- Lu2Co3Si [P6_3/mmc]: r2SCAN density 10.31 g/cm³, energy above competing phases 28 meV/atom, cohesive energy 5.01 eV/atom, states at Fermi level 0.65 per eV per atom
- ordered Ga0.5Al0.5P [P-4m2]: PBEsol shear modulus (Hill average) 49.16 GPa, Young's modulus (Hill average) 123.9 GPa, elastic constant C11 161.4 GPa, elastic constant C12 34.13 GPa, elastic constant C13 63.59 GPa
- Ti2O3 [C2/c]: r2SCAN+U density 4.40 g/cm³; vs observed: Ti2O3 (hexagonal, R-3c): density 4.6 g/cm³ (theoretical density)
- rhombohedral KNbO3 [R3m]: PBEsol (remark: without LO-TO splitting) highest zone-center phonon frequency 568 cm-1; vs observed: highest zone-centre phonon 600 cm⁻¹ (A1(TO) frequency)